PtS (platinum(II) sulfide) (P42/m, #84)
functional: B3PW91
computed bandgap: 1.53 eV
lab value: PtS (P42/mmc): band gap 1.4 eV (powder, diffuse reflectance)